Calculations on the lanthanum silver nitride La3AgN [Cmcm] with r²SCAN+rVV10 yield an E_hull of 34 meV/atom, an atomization energy per atom of 4.87 eV atom⁻¹, a density of states at the Fermi energy of 0.88 per eV per atom, a Sommerfeld parameter γ from the bare DOS at EF of 10.40 mJ/(mol K²) and a crystallographic density Dx of 6.93 g/cm^3.
With DFT-r2SCAN, we obtain for the lanthanum rhodium silver antimonide La2Rh4AgSb3 [P-4m2] an E_hull of 0.0 meV/atom, an atomization energy per atom of 4.84 eV atom⁻¹, a density of states at the Fermi energy of 0.43 per eV per atom, a Sommerfeld parameter γ from the bare DOS at EF of 10.2 mJ/(mol K²), a crystallographic density Dx of 9.08 g/cm^3 and a spin-orbit-corrected formation energy per atom of -0.820 eV atom⁻¹.
With DFT-r2SCAN, we obtain for the potassium scandium ruthenium oxide K2ScRuO6 [Fm-3m] a lowest ω_opt(Γ) (< 0 if imaginary) of 150.8 1/cm, a directionally averaged linear coefficient of thermal expansion (CTE) at room temperature of 8.191 ppm/°C, a thermodynamic Grüneisen parameter γth at room temperature of 1.349, a molar heat capacity at constant pressure and 300 K of 202.8 J/(mol K) and an entropy at 298.15 K of 199.3 J/(mol K).
With PBEsol+DMFT, we obtain for ZrNi2Ag3 intermetallic [P6/mmm] a linear specific heat coefficient γ of 9.708 mJ/(mol K²).
With DFT-r2SCAN, we obtain for TaMoW2 intermetallic [Fm-3m] a lowest ω_opt(Γ) (< 0 if imaginary) of 170.3 1/cm, a directionally averaged linear coefficient of thermal expansion (CTE) at room temperature of 4.617 ppm/°C, a thermodynamic Grüneisen parameter γth at room temperature of 1.597, a molar heat capacity at constant pressure and 300 K of 95.72 J/(mol K) and an entropy at 298.15 K of 126.48 J/(mol K).
With DFT-r2SCAN, we obtain for the nickel copper germanide Ni2CuGe4 [R-3m] an E_hull of 59 meV/atom, an atomization energy per atom of 4.19 eV atom⁻¹, a density of states at the Fermi energy of 0.35 per eV per atom, a Sommerfeld parameter γ from the bare DOS at EF of 5.74 mJ/(mol K²) and a crystallographic density Dx of 7.57 g/cm^3.
Calculations on the magnesium vanadium germanide MgVGe [P4/nmm] (at 4 GPa) with PBEsol+DMFT yield a linear specific heat coefficient γ of 4.263 mJ/(mol K²).
With DFT-r2SCAN, we obtain for the thorium iron carbide ThFe2C2 [I4/mmm] an E_hull of 180 meV/atom, an atomization energy per atom of 6.16 eV atom⁻¹, a density of states at the Fermi energy of 0.44 per eV per atom, a Sommerfeld parameter γ from the bare DOS at EF of 5.20 mJ/(mol K²), a crystallographic density Dx of 10.21 g/cm^3 and a spin-orbit-corrected formation energy per atom of -0.053 eV atom⁻¹.
With DFT-r2SCAN, we obtain for cesium tetrafluoroaurate (CsAuF4) [Immm] a lattice vibrational entropy at 50 K of 43.2 J/(mol K), a lattice vibrational entropy at 100 K of 92.4 J/(mol K), a lattice vibrational entropy at 200 K of 162.6 J/(mol K), a lattice vibrational entropy at 298 K of 211.8 J/(mol K), a lattice vibrational entropy at 600 K of 307.8 J/(mol K) and a lattice vibrational entropy at 1000 K of 382.2 J/(mol K).
With DFT-r2SCAN, we obtain for melt-quenched amorphous Mg70Cu24Ag6 (remark: a learned potential made the glass) a S_vib at room temperature of 3.97 k_B per atom and a phonon zero-point energy of 32.9 meV/atom.
Calculations on HgAg2SiTe3Se [Cm] with r²SCAN+rVV10 yield a CV at 50 K of 102.4 J/(mol K), a CV at 100 K of 151.2 J/(mol K), a CV at 200 K of 181.6 J/(mol K), a CV at 298 K of 190.4 J/(mol K), a CV at 600 K of 196.8 J/(mol K) and a CV at 1000 K of 198.4 J/(mol K).
Calculations on LaInGa [Imma] with DFT-r2SCAN yield an E_hull of 51 meV/atom, an atomization energy per atom of 3.75 eV atom⁻¹, a density of states at the Fermi energy of 0.47 per eV per atom, a Sommerfeld parameter γ from the bare DOS at EF of 3.33 mJ/(mol K²) and a crystallographic density Dx of 6.66 g/cm^3.
With r²SCAN+rVV10, we obtain for the titanium iridium selenide Ti2IrSe6 [C2/m] an E_hull of 36 meV/atom, an atomization energy per atom of 4.71 eV atom⁻¹, a density of states at the Fermi energy of 0.23 per eV per atom, a Sommerfeld parameter γ from the bare DOS at EF of 4.95 mJ/(mol K²), a crystallographic density Dx of 6.47 g/cm^3 and a spin-orbit-corrected formation energy per atom of -0.970 eV atom⁻¹.
With DFT-r2SCAN, we obtain for the barium indium silicide Ba3In2Si4 [C2/m] an E_hull of 102 meV/atom, an atomization energy per atom of 3.71 eV atom⁻¹, a density of states at the Fermi energy of 0.18 per eV per atom, a Sommerfeld parameter γ from the bare DOS at EF of 3.87 mJ/(mol K²) and a crystallographic density Dx of 4.94 g/cm^3.
Calculations on a thin (010)-oriented layer of IrRhAl4 intermetallic (~7 Å thick, indexed on the ordered crystal's axes, outermost Al replaced by Co) with PBEsol+DMFT yield a linear specific heat coefficient γ of 139.98 mJ/(mol K²).
Calculations on Ba8Sn2Bi intermetallic [C2/m] with DFT-r2SCAN yield an E_hull of 59 meV/atom, an atomization energy per atom of 2.92 eV atom⁻¹, a density of states at the Fermi energy of 0.30 per eV per atom, a Sommerfeld parameter γ from the bare DOS at EF of 7.7 mJ/(mol K²), a crystallographic density Dx of 4.80 g/cm^3 and a spin-orbit-corrected formation energy per atom of -0.635 eV atom⁻¹.
With DFT-r2SCAN, we obtain for Ba12Au6Sn [Im-3] an E_hull of 37 meV/atom, an atomization energy per atom of 3.15 eV atom⁻¹, a density of states at the Fermi energy of 0.76 per eV per atom, a Sommerfeld parameter γ from the bare DOS at EF of 34.0 mJ/(mol K²), a crystallographic density Dx of 6.33 g/cm^3 and a spin-orbit-corrected formation energy per atom of -0.605 eV atom⁻¹.
With PBEsol+DMFT, we obtain for Rh3Ni intermetallic [P63/mmc] (at 8 GPa) a linear specific heat coefficient γ of 33.908 mJ/(mol K²).
With PBEsol+DMFT, we obtain for Zr2CrMnFe2 intermetallic [C2/m] a linear specific heat coefficient γ of 74.58 mJ/(mol K²).
Calculations on FeNi2Cu intermetallic [I4/mmm] with DFT-r2SCAN yield an E_hull of 39 meV/atom, an atomization energy per atom of 4.52 eV atom⁻¹, a density of states at the Fermi energy of 0.46 per eV per atom, a Sommerfeld parameter γ from the bare DOS at EF of 4.36 mJ/(mol K²) and a crystallographic density Dx of 8.89 g/cm^3.
With PBEsol+DMFT, we obtain for a thin (0001)-oriented layer of Rh2Ni3 intermetallic (~10 Å thick ({111} of the parent cubic lattice), outermost Ni replaced by Co) a linear specific heat coefficient γ of 132.20 mJ/(mol K²).
With r²SCAN+rVV10, we obtain for the cesium cobalt iron sulfide Cs2CoFeS4 [Fddd] an E_hull of 13 meV/atom, an atomization energy per atom of 3.95 eV atom⁻¹, a density of states at the Fermi energy of 0.33 per eV per atom, a Sommerfeld parameter γ from the bare DOS at EF of 6.16 mJ/(mol K²) and a crystallographic density Dx of 3.73 g/cm^3.
Calculations on rocksalt tantalum monocarbide with DFT-r2SCAN yield a superconducting pairing gap of 1.9 meV, a superconducting gap spread of 26 %, a London length λL of 33 nm, a coherence length in the superconducting state of 58 nm, a Sommerfeld constant γ including the electron-phonon factor (1 + λ) of 2.8 mJ/(K² mol of formula units) and a DOS at EF summed over both spin channels of 0.30 per eV per atom. Measurements on it find a Sommerfeld coefficient of 3.1 mJ/(mol K²) (from the normal state's heat capacity, on a pressed powder).
Calculations on Ni5Al3 intermetallic [Cmmm] with DFT-r2SCAN yield a lattice vibrational entropy at 50 K of 8.0 J/(mol K), a lattice vibrational entropy at 100 K of 44.0 J/(mol K), a lattice vibrational entropy at 200 K of 129.6 J/(mol K), a lattice vibrational entropy at 298 K of 196.0 J/(mol K), a lattice vibrational entropy at 600 K of 327.2 J/(mol K) and a lattice vibrational entropy at 1000 K of 427.2 J/(mol K).